DFT results

tetragonal silver copper indium selenide (AgCuIn<sub>2</sub>Se<sub>4</sub>) in No. 121 by HSE -> calculated minimum direct energy gap 0.63 eV, calculated E<sub>g</sub>^SOC 0.55 eV, calculated SOC-corrected minimum direct gap 0.55 eV; vs experimental value: AgCuIn2Se4 (alloy, I-42d): band gap = 1.09 eV (film, 300 K, optical transmission)
C26H40O2 in P-1 by r2SCAN+rVV10 -> calculated minimum direct energy gap 3.12 eV
OsGe2 in C2/m by HSE06, corrected for spin-orbit coupling -> calculated minimum direct energy gap 0.81 eV
orthorhombic Pb<sub>3</sub>(B<sub>3</sub>O<sub>7</sub>)(NO<sub>3</sub>) in No. 62 by DFT-LDA -> calculated minimum direct energy gap 2.95 eV
monoclinic cesium silver bismuth chloride (CsAgBiCl<sub>6</sub>) in No. 5 by HSE -> calculated minimum direct energy gap 1.66 eV, calculated E<sub>g</sub>^SOC 1.59 eV
CsBeUS4 in P21/m by HSE -> calculated minimum direct energy gap 1.05 eV
trigonal rubidium calcium mercury fluoride (Rb<sub>3</sub>Ca<sub>2</sub>HgF<sub>9</sub>) in No. 164 by HSE -> calculated minimum direct energy gap 5.76 eV, calculated E<sub>g</sub>^SOC 5.59 eV, calculated SOC-corrected minimum direct gap 5.64 eV
trigonal cesium potassium chloride (Cs<sub>2</sub>KCl<sub>3</sub>) in No. 164 by r2SCAN+rVV10 -> calculated minimum direct energy gap 5.47 eV
monoclinic Na<sub>2</sub>Mn(SeO<sub>4</sub>)<sub>2</sub>·2H<sub>2</sub>O in No. 14 by HSE -> calculated minimum direct energy gap 4.13 eV
Sr3Sn2O7 in I4/mmm by r²SCAN -> calculated minimum direct energy gap 3.45 eV, calculated E<sub>g</sub>^SOC 2.97 eV
LiSrB3S6 in Cc by HSE -> calculated minimum direct energy gap 3.95 eV
RbK2NaI4 in P2/m by HSE -> calculated minimum direct energy gap 4.76 eV, calculated E<sub>g</sub>^SOC 4.41 eV, calculated SOC-corrected minimum direct gap 4.41 eV